Calculated properties

formula & space group & system & functional & remark & result & experimental value \\
\hline
NiGa2SnO6 & R3 & - & r2SCAN+U & - & average spin moment per Ni atom including induced moments 2 Bohr magnetons & - \\
Ag2GeTeS2 & Imm2 & V on Ge's site & r2SCAN+rVV10 with HSE06 band edges & - & no. of unpaired electrons for defect charge 0 1; no. of unpaired electrons for defect charge -1 2 & - \\
monoclinic CBr4 & C2/c & at 6 GPa & r2SCAN+D3(BJ) & - & hole effective mass (harmonic mean over directions) 2.880 mₑ & - \\
titanium indium nitride (Ti3InN) & Pm-3m & (100)-oriented surface & DFT-PBEsol & - & surface energy per unit area 1.80 J m⁻² & - \\
Ti3Ru2Rh & P4/mmm & - & DFT-r2SCAN & - & real dielectric function ε1(633 nm) 15; dielectric loss factor ε″ at 633 nm wavelength 28 & - \\
magnesium tungsten nitride (MgWN2) & P63mc & - & DFT-r2SCAN & - & formation energy from the elements -0.73 eV atom⁻¹ & - \\
Rb4NpF10 & I4/m & - & r2SCAN+U & - & number of electrons in occupied 4p states per Rb atom 6.0; occupied Rb 4p band center relative to the Fermi level -7.70 eV; number of electrons in occupied 6d states per Np atom 1.3; occupied Np 6d band center relative to the Fermi level -4.38 eV; occupied Np 5f band center relative to the Fermi level -2.40 eV & - \\
rubidium nickel antimonide (Rb2NiSb2) & Cmcm & - & r2SCAN+rVV10 & - & electron effective mass m* 0.27 mₑ & - \\
beta-Zr & Im-3m & - & DFT-r2SCAN & elastically unstable & D_calc 6.61 g/cm^3 & density = 6.47 g/cm³ (β, bcc, high-temperature phase, actual measurement temperature unclear) \\
lanthanum platinum phosphide (LaPt3P) & P4mm & - & DFT-r2SCAN & metallic, and in good metals electrons carry most of the heat & κel at 300 K from the Wiedemann–Franz relation 16 W m⁻¹ K⁻¹; Pugh ratio (K/G) 2.82; speed of longitudinal sound waves 4.24 km s⁻¹; transverse acoustic velocity 2.08 km s⁻¹; average acoustic velocity 2.34 km s⁻¹; characteristic Debye temperature Θ 264 K; minimum lattice thermal conductivity 0.67 W m⁻¹ K⁻¹ & LaPt3P (tetragonal antiperovskite, P4/nmm): Debye temperature = 218 K (ceramic, calorimetric, specific heat) \\
Bi2Ge2S5 & P-3m1 & - & r2SCAN+rVV10 & - & ab-plane hole mass 0.61 mₑ; effective mass of holes in the c direction 0.35 mₑ & - \\
CuTaO3F & P-1 & - & DFT-r2SCAN & - & second-order elastic constant C45 -15.4 GPa; second-order elastic constant C46 -0.4 GPa; second-order elastic constant C56 -1.7 GPa & - \\
barium palladium rhodium oxide (BaPdRhO6) & P312 & - & DFT-r2SCAN & - & first moment of the normalized phonon density of states 350 1/cm; θD (from mean phonon frequency) 672 K; max. phononic bandgap width 121 1/cm; zero-point energy correction 65.1 meV/atom; gravimetric heat capacity at constant volume (298 K) 0.388 J g⁻¹ K⁻¹ & - \\
Mg8Pd2Ag4SnSi & C2/m & at 6 GPa & DFT-PBEsol & - & computed band gap 0.00 eV & - \\
Y3RhPt2In2Ge & Amm2 & - & DFT-r2SCAN & - & ρλ figure of merit along the worst transport axis 28.3 ×10⁻¹⁶ Ω m² & - \\
LiVSiO4 & Pnma & - & DFT-HSE06 & - & formation energy from the elements -2.73 eV atom⁻¹ & - \\
alpha-B & R-3m & holes & r2SCAN+SOC & - & Seebeck coefficient at 300 K and a carrier concentration of 1e+18 cm⁻³ 386 uV/K; Seebeck coefficient at 300 K and a carrier concentration of 1e+19 cm⁻³ 198 uV/K; Seebeck coefficient at 300 K and a carrier concentration of 1e+20 cm⁻³ 64 uV/K & - \\
Rb2Sr(SeO3)2 & R-3m & - & DFT-r2SCAN & - & formation energy from the elements -1.79 eV atom⁻¹ & - \\
strontium zinc rhenium oxide (Sr4ZnRe2O12) & R-3m & holes & r2SCAN+SOC & - & max. power factor/τ (T = 300 K) 28 ×10¹⁰ W/(m K² s); max. power factor/τ (T = 600 K) 35 ×10¹⁰ W/(m K² s); max. power factor/τ (T = 900 K) 36 ×10¹⁰ W/(m K² s) & - \\
CuBSe2 & Pna21 & Se_i & r2SCAN with HSE06 band edges & - & relaxation energy E_rel (hole capture, initial charge -2) 0.13 eV; avg. phonon energy (h⁺ capture at q = -2) 32 meV & - \\
TiTaO4 & I41md & - & PBEsol+U & - & static dielectric constant ε0 39.4 & - \\
NaPF6·H2O & Pnna & - & DFT-r2SCAN & - & volume per atom 11.2 Å³ per atom & volume = 11.48 Å³/atom (100 K, diffraction) \\
V-Ga-Al compound VGaAl & I4/mmm & - & DFT-r2SCAN & - & V 3d contribution to N(EF) in states per eV per V atom 0.74; Ga 4s contribution to N(EF) in states per eV per Ga atom 0.019; Ga 4p contribution to N(EF) in states per eV per Ga atom 0.14; Al 3p contribution to N(EF) in states per eV per Al atom 0.11 & - \\
NbVSi4 & P2 & - & DFT-r2SCAN & - & second-order elastic constant C11 382 GPa; second-order elastic constant C12 72.7 GPa; second-order elastic constant C13 70.1 GPa; second-order elastic constant C22 462 GPa; second-order elastic constant C23 87.4 GPa; second-order elastic constant C33 358 GPa & - \\